Calculated properties

We ran r2SCAN on Sc2RhIr [Fm-3m, cubic] and found that its bulk modulus is 166 GPa.

When RbDy2CuSe4 [Cmcm, orthorhombic] is calculated with r2SCAN, the bulk modulus is 50 GPa.

We ran r2SCAN on ZnTiO3 [Ima2] and found that its bulk modulus is 157 GPa.

We ran r2SCAN on BaPdSi3 [I4mm, tetragonal] and found that its bulk modulus is 81 GPa.

When In2GaSb3 [C2/m, monoclinic] is calculated with PET-OMat-S (machine-learned potential), the bulk modulus is 34 GPa.

When Ag2HgSiTe4 [I-42m] is calculated with PBEsol, the bulk modulus is 48 GPa.

When YAg4Al [F-43m, cubic] is calculated with r2SCAN, the bulk modulus is 96 GPa.

When Ta2Cr2C3 [C2/m, monoclinic] is calculated with r2SCAN, the bulk modulus is 221 GPa.

We ran r2SCAN on CrMn2Ir [P4/mmm, tetragonal] and found that its bulk modulus is 155 GPa.

We ran r2SCAN on Mn2FeSn [Imm2, orthorhombic] and found that its bulk modulus is 93 GPa.

We ran r2SCAN on Sc2Zr [C2/c, monoclinic] and found that its bulk modulus is 66 GPa.

As measured, SnS (Pnma) has a bulk modulus of 36.6 GPa (synchrotron powder XRD under pressure). When tin monosulfide [P63mc, hexagonal] is calculated with r2SCAN+rVV10, the bulk modulus is 22 GPa.